PbLaFeSnO6 (Pc, no. 7) / DFT (r2SCAN) (remark: not the ground state) / elastic Debye temperature: 425.2 K
amorphous Si92P8 oxide / r2SCAN+rVV10 (remark: a learned potential made the glass; this method failed its lab check; its conductivities tend to be low) / Allen-Feldman thermal conductivity (100 K): 0.434 W/(m K) / Allen-Feldman thermal conductivity (150 K): 0.602 W/(m K) / Allen-Feldman thermal conductivity (200 K): 0.719 W/(m K) / Allen-Feldman thermal conductivity (250 K): 0.804 W/(m K) / Allen-Feldman thermal conductivity (400 K): 0.959 W/(m K) / Allen-Feldman thermal conductivity (500 K): 1.02 W/(m K)
CaPtInSn (Cmc2_1, no. 36), 119Sn Mössbauer spectroscopy / DFT (r2SCAN) / isomer shift against CaSnO3 or SnO2 (Sn): 1.80 mm/s / quadrupole splitting (Sn): -0.78 mm/s / field gradient Vzz (Sn): 9.41 ×10²¹ V/m² / field gradient's asymmetry (Sn): 0.19
C8H11ClOPtS (P-1, no. 2) / r2SCAN+rVV10 / energy above hull: 206 meV/atom / cohesive energy: 4.54 eV/atom / density: 2.62 g/cm³ / formation energy with spin-orbit coupling: -0.158 eV/atom
Ba4MgSi2N6 (Fddd), Ba vacancy, site 16g at 0.12 0.12 0.47 / r2SCAN with HSE06 band edges (remark: further charges may be stable) / zero phonon line (electron capture at charge -1): 1.85 eV / relaxation energy (electron capture at charge -1): 0.62 eV / mean phonon energy (electron capture at charge -1): 66 meV / lower bound on the Huang Rhys factor (electron capture at charge -1): 9.5 / classical barrier to nonradiative capture (electron capture at charge -1): 0.60 eV / emission peak if radiative (electron capture at charge -1): 1.22 eV
ZnPtF6 (R-3, no. 148) / DFT (r2SCAN) / bulk over shear modulus: 1.55 / longitudinal sound speed: 3.51 km/s / transverse sound speed: 2.07 km/s / mean sound speed: 2.29 km/s / Debye temperature: 295 K / minimum lattice thermal conductivity: 0.80 W/(m K)
K3(AsF6)Cl2 (C2/m, no. 12) / DFT (r2SCAN) / electron mass (along b): 1.1 m_e / electron mass (at 17° from c): 1.1 m_e / electron mass (at 17° from the normal to the bc plane): 1.2 m_e
MoPt3Si4 (Pnma, no. 62), (100) slab, top layer 0.5 Pt (out of MoPt3), then 0.5 Si (out of 2 Si), 1.5 Si (out of 2 Si), MoPt2.5 (out of MoPt3) and 2 Si / DFT (r2SCAN) / outer atoms move out from slab middle (Pt): -0.29 Å
Ni3Pd3Sn2 (Pmmm, no. 47) / DFT (r2SCAN) / nearest neighbours (Ni–Pd): 2.66 Å / nearest neighbours (Ni–Sn): 2.68 Å
InGaAs2 (P3m1), 3 + 3 superlattice / DFT (PBEsol) / shear modulus (Hill average): 30.35 GPa / Young's modulus (Hill average): 77.93 GPa / Poisson's ratio (Hill average): 0.284 / Vickers hardness (empirical estimate): 4.582 GPa / longitudinal speed of sound in a polycrystal: 4.296 km/s / transverse speed of sound in a polycrystal: 2.359 km/s
Ba6SSe3Te2 (C2/m, no. 12) / hybrid DFT (HSE06) / formation energy: -2.19 eV per atom
ZnSc2HfO6 (R-3, no. 148) / DFT (PBEsol) / elastic Debye temperature: 448.9 K
LiAlSe2 (Pna2_1, no. 33), p-type transport / HSE06 + SOC / highest power factor over relaxation time (with a coefficient of at least 100 microvolt per K, 300 K): 6.6 ×10¹⁰ W/(m K² s)
CaCu5-type YCo5 / DFT (r2SCAN) / volume: 13.8 Å³ per atom [expt.: volume 14.06 Å³/atom (diffraction)]
HgZnSe2 (Pmn21) / r2SCAN+rVV10 / volume: 25.5 Å³ per atom
ScZr2Ag (Pmma) / DFT (r2SCAN) / resistivity times mean free path along worst axis: 26.2 ×10⁻¹⁶ Ω m²
Ba2Sn (Pnma) / HSE06 + SOC / undoped conductivity over relaxation time (300 K): 0.00080 ×10¹⁸ per Ω m s / undoped conductivity over relaxation time (600 K): 0.081 ×10¹⁸ per Ω m s / undoped conductivity over relaxation time (900 K): 0.49 ×10¹⁸ per Ω m s
β-FeSi2, iron 2p core state, reference: LaFePO, in space group 129 / DFT (r2SCAN) / binding energy from the valence band top: 707.08 eV / binding energy shift: 0.28 eV / initial state part of the shift: -0.07 eV / screening part of the shift: 0.34 eV
ScHf4Al (C2/m, no. 12) / DFT (r2SCAN) / states at the Fermi level: 0.72 per eV per atom
MgCdSSe (P3m1, no. 156) / TPSSh / computed band gap: 2.23 eV
CsPTeO5 (P-1, no. 2) / DFT (r2SCAN) / field gradient Vzz (Cs): -13.1 ×10²¹ V/m² / field gradient's asymmetry (Cs): 0.45 / quadrupole coupling size (Cs): 1.09 MHz / highest NQR line (Cs): 0.228 MHz / field gradient Vzz (P): -4.01 ×10²¹ V/m² / field gradient's asymmetry (P): 0.32
YAuSi (P-6m2, no. 187), (11-20) slab, slab thickness = 6.4 Å / r2SCAN+SOC / surface energy: 1.56 J/m²
YGeTaO6 (P312, no. 149), -1% isotropic strain within the (0001) plane / mBJ (remark: doubtful) / hole mass (harmonic mean over directions): 2.604 m_e
MgHgSeS (R3m, no. 160) / DFT (r2SCAN) / rms displacement along one axis (Hg, 0 K): 5.0 pm / rms displacement along one axis (Hg, 300 K): 20.3 pm